DFT results

hexagonal Ti₂InB₂ (space group P6̄m2)
functional: anisotropic Eliashberg theory in r²SCAN
anisotropic Eliashberg Tc (r2SCAN): 0.0 K

tetragonal MgTa₂Ru₃ (space group P4/mmm)
functional: r2SCAN
B0: 192 GPa

Zr3SiC (space group Cmcm)
functional: r2SCAN
phonon energy at 50% accumulation of the 77 K electrical resistivity: 19 meV

orthorhombic MgB₂C₂ (space group Cmce), lithium at the magnesium position, 8f site at (0, 0.22, 0.49), most favorable growth conditions for the defect
functional: r²SCAN with HSE06 band edges
energy of formation for net charge 0 with the electron chemical potential at the VBM: 1.40 eV
energy of formation for net charge -1 with the electron chemical potential at the VBM: 1.46 eV

monoclinic InGa₂BN₄ (space group Pm)
functional: r2SCAN
lowest zone-center optical phonon frequency (negative if imaginary): -347.3 cm^-1

tetragonal Y₂OsAgC (space group P4/mmm)
functional: MS-PBEl
volume per atom: 19.4 Å³ per atom

half-Heusler TbNiSb, T = 300 K
functional: r2SCAN
lattice thermal conductivity κL: 8.6 W/m-K
phonon thermal conductivity of the isotopically pure crystal: 8.8 W/m-K
lattice thermal conductivity κL for 100 nm grains: 6.1 W/m-K
phonon thermal diffusivity: 4.5 mm²/s
isochoric heat capacity Cv: 1.88 MJ/(m³ K)
anharmonic linewidth/frequency (heat-capacity-weighted, %): 1.1

trigonal InMnVH₆ (space group P312)
functional: PBEsol
lowest zone-center optical phonon frequency (negative if imaginary): -165.0 cm^-1

CaBiCuS3 (space group P21/m)
functional: r2SCAN
nearest-neighbour Cu–S distance: 2.38 Å
nearest-neighbour Bi–S distance: 2.81 Å
nearest-neighbour Ca–S distance: 2.92 Å

monoclinic Ba₂Hg₃Pd₇O₁₄ (space group C2/m)
functional: r2SCAN
volume per atom: 14.0 Å³ per atom
experiment: volume 13.79 Å³/atom (diffraction)

Sc2InGaO6 (space group P-3m1), -1% uniaxial strain along [0001]
functional: HSE06
lowest zone-center optical phonon frequency (negative if imaginary): 65.79 cm^-1

tetragonal La₂ScMgO (space group P4/mmm), neutral oxygen-site vacancy, O-rich
functional: r2SCAN
ΔEf without atomic relaxation: 7.19 eV
change in net magnetic moment: 0.0 μ_B

hexagonal CdS(101̄0)/cubic LiI(100) interface
functional: r²SCAN+rVV10
W_sep: 0.38 J m⁻²
shortest distance across the interface: 2.43 Å
interface dipole Δ: 0.31 eV

orthorhombic LiMg₂GaSe₄ (space group Pmn2₁), temperature: 900, bands: hse06, carriers: holes, doping: 19
functional: strained cells' stresses (r²SCAN+rVV10)
longitudinal elastic stiffness given to AMSET: 68 GPa

chalcopyrite MgSnAs2 (space group I-42d)
functional: r²SCAN+rVV10
volume per atom: 27.4 Å³ per atom

monoclinic Cu₃Ga₃Te₄Se₂ (space group C2), neutral copper-site vacancy, 4c position, (x, y, z) = (0.04, 0, 0.29), copper-rich environment
functional: r²SCAN+rVV10
ΔEf without atomic relaxation: 0.29 eV